Simulation summary

IrPd3B2 in C2/m by r2SCAN meta-GGA => N(EF) with SOC 0.29 per eV per atom
VCrRhPt in I-4m2 by r2SCAN meta-GGA => d ln μ/d ln V of the magnetic moment μ 1.77, bulk modulus B 199 GPa
CaIn2O4 in Fd-3m by r2SCAN+D3(BJ) => computed smallest valence-to-conduction band gap at the same k-point 2.688 eV [measured: CaIn2O4 (orthorhombic, Pnma): band gap = 3.88 eV (powder, diffuse reflectance)]
TiNb in Pmmn by r2SCAN+SOC (remark: doubtful: it includes the strain energy of another functional's geometry) => formation energy 0.05 eV per atom
Sr3Mg6In5 in Immm by r2SCAN meta-GGA => density of electronic states at εF 0.50 per eV per atom
NbCoAl in Amm2 by r2SCAN meta-GGA => maximum spin moment within an atomic sphere 1.32 μB
MgPd2PtO6 in Cmmm, holes by HSE06 + SOC => thermoelectric power (TEP) at 300 K with doping of 1e+18 per cubic centimetre 509 μV/K, thermoelectric power (TEP) at 300 K with doping of 1e+19 per cubic centimetre 319 μV/K, thermoelectric power (TEP) at 300 K with doping of 1e+20 per cubic centimetre 167 μV/K, thermoelectric power (TEP) at 300 K with doping of 1e+21 per cubic centimetre 63 μV/K
Fe6GaGe in P-6m2 by r2SCAN meta-GGA => Fe-3d N(EF) per eV per Fe atom 0.51, Ga-4s N(EF) per eV per Ga atom 0.049, Ga-4p N(EF) per eV per Ga atom 0.27, Ge-4s N(EF) per eV per Ge atom 0.042, Ge-4p N(EF) per eV per Ge atom 0.33